Cu3CsSe2 (P-3m1) was studied in DFT-r2SCAN, where its mass per unit volume equals 4.49 g cm⁻³, its formation energy with respect to competing phases equals 28 meV atom⁻¹ and its atomisation energy per atom equals 3.42 eV/atom.
Within DFT-HSE06, KPdF3 (Pnma) is found to have a formation enthalpy of -2.04 eV/atom.
The (010) surface plane of BiTlO2 (P2/c) was studied in HSE06, with the vacuum from r²SCAN+rVV10, where its surface ionization potential from the HSE06 hybrid functional equals 4.64 eV and its electron affinity χ of the lowest-energy surface calculated with HSE06 equals 3.02 eV.
Within DFT-PBE, fluorite-type LuH2 (Fm-3m) is found to have a K_0 of 95 GPa.
Within DFT-r2SCAN, ilmenite NaSbO3 is found to have an ion-clamped dielectric constant of 3.10, a lowest optic-mode frequency ω_opt,min of 156 cm⁻¹, a highest zone-centre vibrational frequency including the LO shift of 693 cm⁻¹ and an in-phase vibration frequency of Na and its periodic replicas of 204 cm⁻¹.
AuCsSb (Cmce) was studied in DFT-r2SCAN, where its mass per unit volume equals 6.38 g cm⁻³, its formation energy with respect to competing phases equals -34 meV atom⁻¹ and its atomisation energy per atom equals 2.78 eV/atom.
Rb2VF6 (I4/mmm) was studied in DFT-PBE, where its calculated band gap E_g equals 0.20 eV.
PtRuZrSi2 (I-4m2) was studied in DFT-r2SCAN, where its formation enthalpy equals -0.93 eV/atom.
GaLiSi2N4 (I-4) was studied in DFT-r2SCAN, where its mass per unit volume equals 3.99 g cm⁻³, its formation energy with respect to competing phases equals 26 meV atom⁻¹ and its atomisation energy per atom equals 5.24 eV/atom.
The (001) surface plane of B20 RuSi (9.5 Å slab) was studied in DFT-r2SCAN, where its workfunction equals 4.61 eV.
When RhGa3 (Cmc21) is measured, the volume is 15.56 Å³/atom (diffraction). Within r²SCAN+D4, RhGa3 (Cmcm) is found to have a cell volume per atom of 15.1 Å^3/atom.
Within DFT-PBE, L12 LuPt3 is found to have a density of states N(E) averaged over approximately E_F ± 0.2 eV of 0.735 states/eV per atom and a mean magnitude of the group velocity on the Fermi surface of 3.805 10⁵ m/s.
Within SevenNet-l3i5 (machine-learned potential), rock-salt TaC (Fm-3m) (+1% equibiaxial strain in (001), other strain components zero) is found to have a strain energy E_s of 5.507 meV atom⁻¹ and a mean in-plane normal stress in the tension-positive convention of 7.665 GPa.
Within DFT-r2SCAN, TcRh4Ga5 (C2/m) is found to have a mass per unit volume of 10.50 g cm⁻³, a formation energy with respect to competing phases of 5 meV atom⁻¹, an atomisation energy per atom of 4.85 eV/atom and an electronic density of states at the Fermi level N(E_F) of 0.23 per eV per atom.
2H-SnS2 (biaxially strained by +1.5% in the (0001) plane) was studied in MACE-MPA-0+D3(BJ) (machine-learned potential), where its cell volume per atom equals 22.6 Å^3/atom.
Within r²SCAN, for the best-conducting or the mean polarisation, ScFeCoSi2 (I-4m2) (remark: above a zero of ε1 at 1.77 eV that is too damped to count) is found to have a lowest plasmon energy (best-conducting or mean polarization) of 18.99 eV.
A sheet of PbSnS3 was studied in DFT (LDA) (remark: doubtful), where its E_vac − E_VBM equals 6.24 eV.
NiCsSb (Pnma) was studied in DFT-r2SCAN, where its calculated band gap E_g equals 0.00 eV.
IrAg (P4/mmm) was studied in TPSS (remark: doubtful: the cell and its end members may not have kept one structure), where its ΔE_mix vs. Fm-3m Ir and Fm-3m Ag equals 557.5 meV atom⁻¹.
Within DFT-HSE06, defect chalcopyrite ZnGa2S4 (I-4) is found to have a calculated band gap E_g of 3.54 eV.
Within DFT-r2SCAN, the (001) surface plane of Mg2CeGe2 (P4/mmm) is found to have a surface energy γ of 1.11 J/m2.
Within DFT-PBE, Zn2CdMgO4 (P1) (P1 site ordering, fraction of unlike pairs = 47%) is found to have a calculated band gap E_g of 0.85 eV.
Within DFT-r2SCAN, RuWGe2 (Fm-3m) is found to have a formation enthalpy of 0.27 eV/atom.
Within DFT-HSE06, KBeF3 (Cmc21) is found to have a calculated band gap E_g of 9.30 eV.
VOF2 (P4/nmm) was studied in r²SCAN+rVV10, where its net magnetization equals 0.00 μ_B/atom.
Within DFT-r2SCAN, VBiPbO5 (C2/m) is found to have a mass per unit volume of 7.46 g cm⁻³, a formation energy with respect to competing phases of 9 meV atom⁻¹ and an atomisation energy per atom of 4.93 eV/atom.
Within mBJ, rhombohedral NaN3 (+3% axial strain in the [0001] direction) is found to have an orientationally averaged effective hole mass (harmonic average) of 3.073 m_0.
3R-InAgO2 (+1% equibiaxial strain in (0001), other strain components zero) was studied in PET-MAD-S 1.6+D3(BJ) (machine-learned potential), where its strain energy E_s equals 2.201 meV atom⁻¹ and its mean in-plane normal stress in the tension-positive convention equals 2.358 GPa.
ordered Mg0.75Zn0.25O (Pm-3m) (biaxially strained by -2% in the (001) plane) was studied in DFT-PBE, where its cell volume per atom equals 9.5 Å^3/atom.
Experiment gives Sb2S3 (Pnma) a smallest direct gap of 1.72 eV (single crystal, optical absorption). Within DFT-HSE06, stibnite Sb2S3 is found to have a calculated minimum direct band gap of 2.00 eV.
AuHf2 (I4/mmm) was studied in PET-OMAD-S (machine-learned potential), where its C44 equals 82.26 GPa, its Hill-averaged Poisson ratio equals 0.354, its polycrystalline P-wave velocity equals 3.479 km s⁻¹, its isotropic aggregate V_S equals 1.654 km s⁻¹ and its elastic Debye temperature θ_D equals 204.6 K.
Within DFT-HSE06, Cs2TlBiF6 (R-3) is found to have a calculated band gap E_g of 4.07 eV.